{"compound": "GaHf3N5", "space_group": "#12", "method": "r²SCAN", "volume [Å³/atom]": 12.4}
{"compound": "GaS2", "space_group": "#115", "method": "r²SCAN+rVV10", "volume [Å³/atom]": 22.7}
{"compound": "Ti4C3", "space_group": "#221", "method": "r²SCAN", "volume [Å³/atom]": 11.4}
{"compound": "Sr2Ag2Ge", "space_group": "#15", "method": "PET-OMat-S (machine-learned potential)", "volume [Å³/atom]": 26.7}
{"compound": "Sr2CeYCu2RuO10", "space_group": "#107", "method": "r²SCAN", "volume [Å³/atom]": 12.3}
{"compound": "sulvanite (Cu3VS4)", "method": "PBEsol", "volume [Å³/atom]": 19.0, "experiment": "volume = 19.59 Å³/atom (diffraction)"}
{"compound": "ScVO4", "space_group": "P2", "system": "no spin", "method": "r²SCAN", "volume [Å³/atom]": 10.7, "experiment": "ScVO4 (I41/amd): volume = 11.79 Å³/atom (296 K, diffraction)"}
{"compound": "Nb3V", "space_group": "Fm-3m", "method": "PBEsol", "volume [Å³/atom]": 16.4}